First-principles data

Ga5Al2PAs6 (I-4m2), point defect Sb_As (site 2 of 3), substitution level 1/12 / DFT (r2SCAN) / lattice constant a: 4.016 Å / lattice constant c: 39.64 Å / mean distance from the doped site to its 4 nearest neighbours: 2.583 Å / change in volume per atom: 1.781 %
cinnabar-type HgSe (P3221), Si substituting for Se, 3.7% Si / r2SCAN+D3(BJ) / lattice constant a: 4.298 Å / lattice constant c: 9.766 Å / mean distance from the doped site to its 2 nearest neighbours: 2.453 Å / change in volume per atom: -0.835 %
Y2RhSi2 (P4/mbm) / DFT (r2SCAN) / lattice constant a: 6.561 Å / lattice constant c: 4.441 Å / density: 5.852 g/cm³ / mean distance to the nearest neighbour: 2.639 Å / shortest distance between two atoms: 2.471 Å
GdIn3 (Pm-3m) / BLYP / lattice constant a: 4.799 Å; vs observed: a = 4.607 Å (single crystal, 295 K, X-ray diffraction)